Li$_2$PuBr$_6$ (P-31c, No. 163) by r2SCAN+rVV10 → energy of formation -1.7 eV per atom
dolomite-type MgCdC2O6 (R-3) by DFT (r2SCAN) → energy of formation -1.9 eV per atom
Nd2TeS2 (Pnma) by r2SCAN+rVV10 → energy of formation -2.2 eV per atom
SrCaSi (P4$_2$/mmc, No. 131) by SevenNet-0 (machine-learned potential) → energy of formation -0.4 eV per atom
ordered Y$_2$Se$_{1.5}$S$_{0.5}$Te (C2, No. 5) by DFT (LDA) (remark: doubtful: it includes the strain energy of another functional's geometry) → energy of formation -1.8 eV per atom
NbGa3B2 (P-1) by DFT (r2SCAN) → energy of formation -0.3 eV per atom
Cs$_2$HgF$_4$ (I4/mmm, No. 139) by DFT (r2SCAN) → energy of formation -2.4 eV per atom
In4AlAs2NSb2 (Cm) by DFT (LDA) (remark: doubtful: it includes the strain energy of another functional's geometry) → energy of formation -0.1 eV per atom
Na3PaF7 (Cm) by DFT (r2SCAN) → energy of formation -3.5 eV per atom
potassium arsenite (Pbcm, No. 57) by DFT (r2SCAN) → energy of formation -1.7 eV per atom
NaAc4AuO8 (Cmmm) by DFT (r2SCAN) → energy of formation -2.9 eV per atom
rubidium tetrafluoroaluminate (P-62m, No. 189) by r2SCAN+rVV10 → energy of formation -3.7 eV per atom
Ba$_{21}$Si$_2$O$_5$ (Fd-3m, No. 227) by DFT (r2SCAN) → energy of formation -1.1 eV per atom
La6Au2ON (P21/c) by r2SCAN+rVV10 → energy of formation -1.3 eV per atom
LiCaBN$_2$ (I-4m2, No. 119) by PET-MAD-S 1.6 (machine-learned potential) → energy of formation -1.1 eV per atom
HoAl (Pbcm) by DFT (r2SCAN) → energy of formation -0.5 eV per atom
Ba3RhC4 (C2/m) by DFT (r2SCAN) → energy of formation -0.2 eV per atom
SrPtAu$_4$ (P-6m2, No. 187) by DFT (LDA) (remark: doubtful: it includes the strain energy of another functional's geometry) → energy of formation -0.5 eV per atom
Y$_2$Si$_3$O$_3$N$_4$ (P2$_1$, No. 4) by r2SCAN+rVV10 → energy of formation -2.4 eV per atom
Ti$_8$Ta$_5$N$_{15}$ (P-1, No. 2) by DFT (r2SCAN) → energy of formation -1.6 eV per atom
KLiCuF$_6$ (C2/m, No. 12) by DFT (r2SCAN) → energy of formation -2.1 eV per atom
GaBNAs (Pmc2$_1$, No. 26) by BEEF-vdW → energy of formation -0.1 eV per atom
InAl$_5$AsSb$_5$ (P3m1, No. 156) by rSCAN (remark: doubtful: it includes the strain energy of another functional's geometry) → energy of formation -0.3 eV per atom
ZrS3 (P21/m) by r2SCAN+U+rVV10 → energy of formation -1.4 eV per atom [measured: formation enthalpy -619.8 kJ/mol (powder, assessed value from Chemical Thermodynamics of Zirconium)]